Simulation summary

[vdW-DF-cx] Li2HCl in R-3m, +1% biaxial strain in the (0001) plane: volume = 13.5 Å³ per atom
[r2SCAN] intermetallic FeRhAl₂ in P4/mmm: volume = 12.9 Å³ per atom
[r²SCAN+U] CsCaNpCl₆ (cesium calcium neptunium chloride) in P3̄1c: volume = 38.1 Å³ per atom
[r2SCAN] intermetallic Mg₃Ta₃W₂Au₄ in P4mm: volume = 17.3 Å³ per atom
[BEEF-vdW] intermetallic Fe₄PdNi₅ in Pmmm: volume = 11.9 Å³ per atom
[r2SCAN] intermetallic Y₂AgAl in P4/mmm: volume = 24.0 Å³ per atom
[PET-MAD-S 1.6 (machine-learned potential)] Rb₂Zn₂H₄ClF in I4/mmm: volume = 15.3 Å³ per atom
[rigid-ion Morse (force field)] SrSnO₃ (strontium tin oxide) in Cmcm: volume = 13.3 Å³ per atom [observed: SrSnO3 (Pnma): volume = 13.07 Å³/atom (diffraction)]
[r2SCAN] Pb₂P₃O₁₀ in Cm: volume = 13.3 Å³ per atom
[r2SCAN] intermetallic Cu₅Au₄ in I4/mmm: volume = 14.3 Å³ per atom
[r²SCAN+rVV10] Tl₂Np₃SnS₈ (thallium neptunium tin sulfide) in R3m: volume = 30.5 Å³ per atom
[r2SCAN] RuSb (ruthenium antimonide) in Pnma: volume = 18.5 Å³ per atom [observed: volume = 18.15 Å³/atom (diffraction)]
[PET-OMat-S (machine-learned potential)] In₄NAs₃ in Pmm2: volume = 25.6 Å³ per atom
[r²SCAN+U] Mg₄FeO₅ (magnesium iron oxide) in P1̄: volume = 9.5 Å³ per atom
[PBEsol] intermetallic Sr₂Cu₃Zn₈Al₆ in R3̄m: volume = 16.1 Å³ per atom
[r2SCAN] PtS-type PtO: volume = 13.0 Å³ per atom [observed: volume = 12.34 Å³/atom (diffraction)]
[r²SCAN+D3(BJ)] RbAgO2 in C2/c: volume = 21.4 Å³ per atom
[r²SCAN+U] Ba₃YU₂O₉ (barium yttrium uranium oxide) in Cm: volume = 17.0 Å³ per atom
[HISS] Na₂LiAg₃C₆ (sodium lithium silver carbide) in R32: volume = 20.3 Å³ per atom
[PET-MAD-S 1.6 (machine-learned potential)] Cu3AuSn6 in R-3m, -3% uniaxial strain along [0001]: volume = 21.5 Å³ per atom
[r²SCAN+rVV10] CaNb₃O₆ (calcium niobium oxide) in Immm: volume = 12.1 Å³ per atom
[r²SCAN+rVV10] Na₄SbI in I4₁/amd: volume = 33.8 Å³ per atom
[PBEsol] intermetallic HfMnCoRh in F4̄3m, +0.5% uniaxial strain along [001]: volume = 14.4 Å³ per atom
[PBEsol] intermetallic SrAg₅ in P6/mmm, +1.5% biaxial strain in the (11-20) plane: volume = 21.2 Å³ per atom [observed: unstrained SrAg5 (P6/mmm): volume = 21.47 Å³/atom (diffraction)]